{"formula": "LiLaS2", "sg": "P21/c", "xc": "HSE06", "calculated band gap [eV]": 2.80}
{"formula": "DyCuAl", "sg": "P-62m", "xc": "HSE06", "calculated band gap [eV]": 0.00}
{"formula": "Nb3AlC2", "sg": "P6_3/mmc, No. 194", "xc": "AM05", "calculated band gap [eV]": 0.00}
{"formula": "Fr2NaBiBr6", "sg": "Fm-3m", "xc": "HSE06", "calculated band gap [eV]": 3.86}
{"formula": "KMgPuBr6", "sg": "P-31c, No. 163", "xc": "HSE06", "calculated band gap [eV]": 3.41}
{"formula": "CuCo(SO4)2", "sg": "P2_1/c, No. 14", "xc": "HSE06", "calculated band gap [eV]": 3.21}
{"formula": "TiBr2", "sg": "R3m, No. 160", "xc": "GGA-PBEsol", "calculated band gap [eV]": 0.64}
{"formula": "Au4AlSn", "sg": "C2/m", "xc": "r²SCAN", "calculated band gap [eV]": 0.00}
{"formula": "TaMo2Se2Te4", "sg": "P3m1, No. 156", "xc": "r²SCAN", "calculated band gap [eV]": 0.00}
{"formula": "Y2Ag2TeS3", "sg": "Cm", "xc": "HSE06", "calculated band gap [eV]": 1.58}
{"formula": "chalcopyrite ZnSiP2", "sg": "I-42d, No. 122", "xc": "r2SCAN50", "calculated band gap [eV]": 4.09, "lab value": "band gap 2.07 eV (chalcopyrite)"}
{"formula": "Cd2ZnTe3", "sg": "Cc, No. 9", "xc": "r2SCAN+rVV10", "calculated band gap [eV]": 1.34}
{"formula": "Na2USiO6", "sg": "P4_2/m, No. 84", "xc": "r²SCAN", "calculated band gap [eV]": 2.47}
{"formula": "Bi2HgO4", "sg": "C2/m, No. 12", "xc": "r2SCAN+D4", "calculated band gap [eV]": 2.65}
{"formula": "Rb2TcCl2I4", "sg": "C2/m", "case": "(110) surface, 12.2 Å film", "xc": "HSE06", "remark": "doubtful: the run may have ended in a false, metastable or unconverged electronic or spin state", "calculated band gap [eV]": 0.00}
{"formula": "Ag3As", "sg": "I4/mmm, No. 139", "xc": "HSE06", "calculated band gap [eV]": 0.00}
{"formula": "Cu3GeSe4", "sg": "I-42m", "xc": "r²SCAN", "calculated band gap [eV]": 0.00}
{"formula": "W4AgRhAl6", "sg": "P-3m1", "xc": "GGA-PBEsol", "calculated band gap [eV]": 0.00}
{"formula": "Cs2HgSn3S8", "sg": "P2_12_12_1, No. 19", "case": "r2SCAN+rVV10 optimized structure", "xc": "PBE0", "calculated band gap [eV]": 3.29, "lab value": "band gap 2.72 eV (orthorhombic)"}
{"formula": "ScV4Ru5", "sg": "P4/mmm", "case": "(110) surface, 6.4 Å film", "xc": "r²SCAN", "calculated band gap [eV]": 0.00}
{"formula": "wurtzite AlP", "sg": "P63mc", "case": "+1.6% biaxial strain in the (0001) plane, other dimensions held", "xc": "r2SCAN50", "calculated band gap [eV]": 4.85, "lab value": "unstrained AlP (F-43m): band gap 2.45 eV (300 K, indirect absorption edge)"}
{"formula": "Cu2HfS3", "sg": "P2_1/m, No. 11", "xc": "M06-SX", "calculated band gap [eV]": 1.59}
{"formula": "ScAg8In2", "sg": "C2/m, No. 12", "xc": "r²SCAN", "calculated band gap [eV]": 0.00}
{"formula": "Fe4NiGa2", "sg": "R-3m, No. 166", "xc": "MS-B86bl", "calculated band gap [eV]": 0.00}
{"formula": "C2N2Te3", "sg": "Pnma, No. 62", "xc": "HSE06+D3(BJ)", "calculated band gap [eV]": 2.30}
{"formula": "Ti2W2CoAl7", "sg": "Imm2, No. 44", "xc": "GGA-PBEsol", "calculated band gap [eV]": 0.00}
{"formula": "Na3AmI6", "sg": "C2, No. 5", "xc": "HSE06", "calculated band gap [eV]": 1.78}
{"formula": "CaAu5Si2", "sg": "Immm, No. 71", "case": "-1% uniaxial deformation along [010]", "xc": "LDA", "calculated band gap [eV]": 0.00}
{"formula": "K4BaPu3O12", "sg": "Im-3m, No. 229", "xc": "HSE06", "calculated band gap [eV]": 2.01}
{"formula": "Tl2CuI2F2", "sg": "P-1, No. 2", "xc": "HSE06", "calculated band gap [eV]": 1.61}
{"formula": "AuCuSb", "sg": "F-43m, No. 216", "case": "cell parameters taken from AuSnSb", "xc": "HSE06", "calculated band gap [eV]": 0.00}
{"formula": "Cd2Hg2ZnS5", "sg": "R3m, No. 160", "xc": "r²SCAN", "calculated band gap [eV]": 0.58}